Simulation summary

Compound & Space group & System & Theory & Remark & Result & measured \\
\hline
Hf4CrZn3 & P4/mmm & - & DFT-r2SCAN & - & principal component of the electric field gradient at the chromium site 1.02 ×10²¹ V/m²; asymmetry parameter of the electric field gradient at Cr 0.00; Cr quadrupolar coupling magnitude 3.71 MHz; highest zero-field quadrupole resonance frequency of the Cr nuclei 1.86 MHz & - \\
MoDyB$_{4}$ & Pbam, no. 55 & at 600 K & DFT-r2SCAN & - & Λ$_{median}$ of heat-carrying phonons 89 nm; thermal-conductivity-weighted median phonon group velocity 4.3 km s⁻¹; median phonon lifetime (heat-carrying modes) 20 ps & - \\
VScCl$_{6}$ & C2/c, no. 15 & - & r2SCAN+U+rVV10 & - & computed single-layer band gap 1.53 eV; computed single-layer minimum direct E$_{g}$ (same spin channel) 1.58 eV & - \\
LuLi$_{3}$At$_{6}$ & C2/m, no. 12 & - & r2SCAN+rVV10 & - & computed band-gap energy 3.22 eV & - \\
K$_{2}$TeI$_{4}$ & I4/mmm, no. 139 & neutral I-site vacancy, 28-atom cell & DFT-PBEsol & - & computed widest DOS gap near the Fermi level E$_{F}$ 0.419 eV; computed ε(lowest unoccupied) − ε(highest occupied) 0.419 eV & - \\
Ga$_{5}$Rh$_{4}$Fe & P4/mmm, no. 123 & - & DFT-r2SCAN & - & Fe 3d projected DOS at the Fermi level (states/eV per Fe atom) 0.98; Rh 4d projected DOS at the Fermi level (states/eV per Rh atom) 0.25; Ga 4s projected DOS at the Fermi level (states/eV per Ga atom) 0.039; Ga 4p projected DOS at the Fermi level (states/eV per Ga atom) 0.11 & - \\
CuCaTeF & P4/nmm, no. 129 & -0.75% biaxial strain in the (001) plane & DFT-HSE06 & - & V/N 19.0 Å³/atom & - \\
BaSrTe2 & R-3m & electrons & HSE06 + SOC & - & largest ratio of power factor to scattering time at room temperature 10 ×10¹⁰ W/(m K² s); largest ratio of power factor to scattering time at 600 K 28 ×10¹⁰ W/(m K² s); largest ratio of power factor to scattering time at 900 K 50 ×10¹⁰ W/(m K² s) & - \\
Sn$_{3}$AsO$_{4}$F$_{3}$ & P1, no. 1 & on the lattice of Ge3AsO4F3 & HSE06+BSE & - & binding energy of the lowest Q = 0 exciton 0.611 eV; excitation energy of the lowest-lying bright excitonic state 3.647 eV; n(589 nm) with excitonic effects 2.263 & - \\
RhTaSi & Pnma, no. 62 & - & DFT-r2SCAN & - & V/N 14.5 Å³/atom & volume = 14.51 Å³/atom (diffraction) \\
CoYC & P4$_{2}$/mmc, no. 131 & - & DFT-r2SCAN & - & number of electrons in occupied 4d states per Y atom 2.0; number of electrons in occupied 3d states per Co atom 7.6; occupied Co 3d band centre relative to E$_{F}$ -2.54 eV; number of electrons in occupied 2p states per C atom 3.5; occupied C 2p band centre relative to E$_{F}$ -3.32 eV & - \\
rhombohedral YOF & R$\bar{3}$m, no. 166 & Ta interstitial defect & r2SCAN with HSE06 band edges & further charges may be stable & N$_{unpaired}$ (q = +5) 0.00; N$_{unpaired}$ (q = +3) 2; N$_{unpaired}$ (q = +2) 1; N$_{unpaired}$ (q = +1) 0.00 & - \\
BiRbGeO$_{4}$ & P2$_{1}$/m, no. 11 & - & DFT-r2SCAN & - & principal component of the electric field gradient at the rubidium site -3.10 ×10²¹ V/m²; asymmetry parameter of the electric field gradient at Rb 0.77; Rb quadrupolar coupling magnitude 10.0 MHz; highest zero-field quadrupole resonance frequency of the Rb nuclei 5.48 MHz; principal component of the electric field gradient at the bismuth site -41.8 ×10²¹ V/m²; asymmetry parameter of the electric field gradient at Bi 0.06 & - \\
PdSbO$_{4}$ & Pnc2, no. 30 & - & DFT-r2SCAN & - & computed SOC-corrected band gap 0.00 eV & - \\
TiHf$_{7}$O$_{16}$ & P$\bar{1}$, no. 2 & electron carriers & DFT-HSE06 & The electrons are so heavy that they may hop rather than move in bands, which the calculation assumes & Seebeck coefficient α for a doping density of 1e+18/cm³ at 900 K -813 μV/K; Seebeck coefficient α for a doping density of 1e+19/cm³ at 900 K -615 μV/K; Seebeck coefficient α for a doping density of 1e+20/cm³ at 900 K -416 μV/K; Seebeck coefficient α for a doping density of 1e+21/cm³ at 900 K -215 μV/K & - \\
ZrHfLa$_{2}$Ge$_{2}$ & Immm, no. 71 & - & DFT-HSE06 & - & lowest zone-center optical phonon frequency (negative if imaginary) 73.63 1/cm & - \\